formula  symmetry  case  method  result  expt.
NbZrC  R3m  using the TiNbC cell parameters  PBEsol  density of states within about 0.2 eV of the Fermi energy 0.629 states/eV per atom; avg. Fermi velocity v_F 4.080 10⁵ m/s; unscreened plasma energy averaged over polarisation directions 5.075 eV; ħω_p,ab 5.072 eV; c-axis unscreened plasma energy 5.082 eV; direction-averaged resistivity scaling figure of merit (ρ_0λ) 9.488 10⁻¹⁶ Ω m²  -
ZnO  -  (0001)-plane biaxial strain: +2.4%  PBEsol on HSE06 bands with spin–orbit coupling  orientation-averaged electron mobility at 300 K 298.9 cm2/V·s; average electron mobility in the strained plane at 300 K 335.3 cm2/V·s; 300 K electron mobility, perpendicular to the plane of strain 226.0 cm2/V·s  unstrained ZnO (zincite, P63mc): electron mobility = 200 cm²/(V s) (lattice mobility)
SrHfO3  R-3  -  PBE0  theoretical smallest valence-to-conduction band separation at the same k-point 7.00 eV; mass density 7.04 g/cm^3; energy above the convex hull of competing phases 69 meV/atom  SrHfO3 (Pnma): band gap = 6.1 eV (film, spectroscopic ellipsometry); SrHfO3 (perovskite): density = 7.74 g/cm³ (from unit-cell volume)
VHgCl₄  Imma  -  PBE+U  max. atomic moment 2.45 μB; magnetization 0.00 T; min(E_non-FM) − E_FM -13 meV per magnetic atom  -
ReMoS₄  Pm  nanosheet, 1 layer thick  rev-vdW-DF2  E_form -0.68 eV/atom  -
BiKS₂  R3̄m  -  PBEsol  lowest q = 0 optical phonon frequency ν_opt (minus sign if imaginary) 72.18 1/cm; average lattice thermal conductivity at 300 K 2.089 W/(m K); κ_ph(300 K) perpendicular to the c axis 2.418 W/(m K); orientation-averaged phonon thermal conductivity at 300 K for isotopically pure material 2.092 W/(m K)  -
SnHfO₄  P2₁/c  uniaxial [001] strain of +3%, laterally clamped  PBEsol  lowest q = 0 optical phonon frequency ν_opt (minus sign if imaginary) 90.59 1/cm; average high-frequency dielectric constant 4.680; zero-frequency electronic refractive index (directional average) 2.163  -
RbSb₂O₃I  R3m  -  r²SCAN+rVV10  E_form -1.50 eV/atom  -